Task: estimate the GLLB-SC result for CaGeN$_{2}$ (space group R-3m, #166).
Answer: hole mass (harmonic mean over directions) 0.912 m_e

Task: estimate the GGA-PBE result for YAuCu$_{4}$ (space group F-43m, #216) ((001) biaxial strain, ε = +3%).
Answer: calculated band gap 0.00 eV

Task: estimate the GGA-PBEsol result for a (11-20) slab of TiCrC$_{2}$ (space group R-3m, #166) (thickness t = 4.4 Å) (remark: doubtful).
Answer: work function 4.35 eV

Task: estimate the r²SCAN result for PbTiO3 (space group P4mm) (at 8 GPa).
Answer: volume 11.8 Å³/atom
As measured, PbTiO3 (P4mm) at ambient pressure has a volume of 12.63 Å³/atom (diffraction).

Task: estimate the GGA-PBEsol result for PdPtGeSi (space group Pm) (+1% biaxial strain in the (001) plane).
Answer: lattice constant a 5.746 Å, lattice constant b 3.600 Å, lattice constant c 6.009 Å, density 10.75 g/cm³, mean distance to the nearest neighbour 2.465 Å and shortest distance from Si to its first shell of neighbours 2.411 Å

Q: What does G0W0@r2SCAN give for cubic antiperovskite Mg$_{3}$SbN (start: r²SCAN)?
A: The least direct gap by G0W0 from r2SCAN is 1.85 eV and the excess of the least direct gap over the band gap by G0W0 from r2SCAN is 0.12 eV.
Measurements on Mg3SbN (Pm-3m) find a smallest direct gap of 1.3 eV (film, 295 K, optical absorption onset).

Q: What does GGA-PBE give for OsCdP8 (space group P-1)?
A: The density is 5.13 g/cm³, the energy above competing phases is 71 meV/atom, the cohesive energy is 3.88 eV/atom and the states at Fermi level is 0.13 per eV per atom.

Task: estimate the DFT-LDA result for a sheet of NbNI.
Answer: density of states within about 0.2 eV of the Fermi level 0.557 states/eV per atom